First-principles data

We ran DFT-r2SCAN on tetragonal MoCr2MnAl2 (P4mm, tetragonal) and found that its distance to the convex hull is 96 meV atom⁻¹, its atomisation energy per atom is 3.96 eV/atom, its total density of states (TDOS) at E_F is 0.46 per eV per atom, its bare Sommerfeld coefficient is 6.48 mJ/(mol K²) and its volumetric mass density is 6.12 g cm⁻³.
We ran DFT-r2SCAN on thortveitite-type scandium disilicate (Sc2Si2O7) and found that its directionally averaged linear coefficient of thermal expansion (CTE) at 300 K is 2.131 ppm/K, its Grüneisen parameter at 300 K is 0.459, its C_p(300 K) is 181.7 J/(mol K) and its S at 298.15 K is 158.1 J/(mol K). In the lab, it shows a linear thermal expansion coefficient of 5.4 10⁻⁶/K (polycrystal, 295 to 1523 K, dilatometry up to 1250 °C).